Fe3Si (Fm-3m): calculated and measured properties

### Heat capacity at 300 K
| source | value | notes |
|---|---|---|
| r²SCAN | 94.8 J/(K mol Fe3Si) | calculated |
| lab | 23.5 cal/(mol K) | heat capacity, 298 K |

### Lattice constant a
| source | value | notes |
|---|---|---|
| OFR2 | 5.541 Å | calculated |
| vdW-DF2 | 5.71 Å | calculated |
| RPBE | 5.647 Å | calculated |
| HSEsol | 5.679 Å | calculated |
| revTPSS | 5.53 Å | calculated |
| BEEF-vdW | 5.623 Å | calculated |
| r2SCAN+rVV10 | 5.605 Å | calculated |
| LDA | 5.469 Å | calculated |
| r²SCAN | 5.621 Å | calculated |
| GGA-PBEsol | 5.531 Å | calculated |
| AM05 | 5.522 Å | calculated |
| optB86b-vdW | 5.568 Å | calculated |
| GGA-PBE | 5.602 Å | calculated |
| PBE+D3 | 5.547 Å | calculated |
| lab | 5.65 Å | cubic AlFe3-type, powder, 300 K, X-ray diffraction |
| lab | 5.644 Å | diffraction |
| lab | 5.653 Å | - |
| lab | 5.655 Å | BiF3 type (D03) |

### Net moment
| source | value | notes |
|---|---|---|
| GGA-PBEsol | 1.196 μB/atom | calculated |
| PBE0 | 0.048 μB/atom | calculated |
| optB86b-vdW | 1.21 μB/atom | calculated |
| LDA | 1.183 μB/atom | calculated |
| vdW-DF2 | 1.246 μB/atom | calculated |
| r2SCANh | 1.788 μB/atom | calculated |
| r²SCAN | 1.637 μB/atom | calculated |
| BLYP | 1.272 μB/atom | calculated |
| GGA-PBE | 1.25 μB/atom | calculated |
| RPBE+SOC | 1.261 μB/atom | calculated |
| HSE06 | 2.039 μB/atom | calculated |
| TM | 1.206 μB/atom | calculated |
| HISS | 2.111 μB/atom | calculated |
| r2SCAN+rVV10 | 1.62 μB/atom | calculated |
| lab | 1.21 μB | saturation moment per atom, D0_3 (AlFe3 type), 6.5 K |
| lab | 1.2 μB/atom | roughly |
| lab | 1.15 μB | saturation moment per atom, D0_3, polycrystal, 300 K, MPMS magnetometry |
| lab | 1.27 μB | saturation moment per atom, D0_3, 6.5 K, bulk, prepared at 800 C |

### C44
| source | value | notes |
|---|---|---|
| optB88-vdW | 137 GPa | calculated |
| revPBE+D3 | 172 GPa | calculated |
| BLYP | 110 GPa | calculated |
| r2SCAN+D3 | 141 GPa | calculated |
| vdW-DF3-opt2 | 150 GPa | calculated |
| GGA-PBE | 143.7 GPa | calculated |
| LDA | 175 GPa | calculated |
| GGA-PBEsol | 163.7 GPa | calculated |
| revTPSS | 176 GPa | calculated |
| r²SCAN | 129 GPa | calculated |
| PBE+D3 | 162 GPa | calculated |
| revPBE | 140 GPa | calculated |
| HSE06 | -206.3 GPa | calculated |
| RPBE | 137 GPa | calculated |
| lab | 135 GPa | single crystal, 293 K, ultrasonic |

### Formation energy
| source | value | notes |
|---|---|---|
| OFR2 | -0.289 eV/atom | calculated |
| r2SCAN+D3 | -0.237 eV/atom | calculated |
| vdW-DF3-opt2 | -0.322 eV/atom | calculated |
| r2SCAN0 | -0.124 eV/atom | calculated |
| r2SCAN+D4 | -0.228 eV/atom | calculated |
| revPBE+D3 | -0.43 eV/atom | calculated |
| optB86b-vdW | -0.333 eV/atom | calculated |
| HSE06 | -0.123 eV/atom | calculated |
| GGA-PBE | -0.316 eV/atom | calculated |
| vdW-DF2 | -0.11 eV/atom | calculated |
| PBE0 | -0.134 eV/atom | calculated |
| GGA-PBEsol | -0.393 eV/atom | calculated |
| r²SCAN | -0.202 eV/atom | calculated |
| vdW-DF-cx | -0.351 eV/atom | calculated |
| lab | -93.8 kJ/mol, or -0.243 eV/atom | formation enthalpy, 298 K |
| lab | -103 kJ/mol, or -0.267 eV per atom | formation enthalpy, at 298 K, by metal solution calorimetry |
| lab | -93.72 kJ/mol, or -0.2428 eV/atom | formation enthalpy |
| lab | -94.13 kJ/mol, or -0.2439 eV/atom | formation enthalpy |

### Lattice thermal conductivity at 300 K
| source | value | notes |
|---|---|---|
| r²SCAN | 12 W/(m K) | calculated |
| lab | 16.9 W/(m K) | thermal conductivity, 293 K |
| lab | 17 W/(m K) | thermal conductivity, BiF3 type (D03) |